First-principles data

| Compound | Space group | experimental value | Method | Result |
|---|---|---|---|---|
| LiZrIrSn | F-43m | - | r2SCAN meta-GGA | heat of formation -0.88 eV atom⁻¹ |
| CoTi2Zr2 | C2/m | - | r2SCAN meta-GGA | 400–700 nm absorption cross section per volume of a sphere in water in the small-particle limit 13 μm²/μm³; 700–1350 nm absorption cross section per volume of a sphere in water in the small-particle limit 4.1 μm²/μm³ |
| As2Mn2Sr | P-3m1 | ordered moment = 3.6 μB (trigonal CaAl2Si2-type, for Mn, neutron diffraction) | MS2 | Mn spin moment 3.90 μB |
| BaCoP2O7 | P-1 | - | r²SCAN+U | pressure coefficient of the highest-frequency mode 2.8 cm-1/GPa; Grüneisen parameter γi of the highest-wavenumber mode 0.12; min. Grüneisen γ (modes ≥ 50 cm-1) -0.6; K 54 GPa |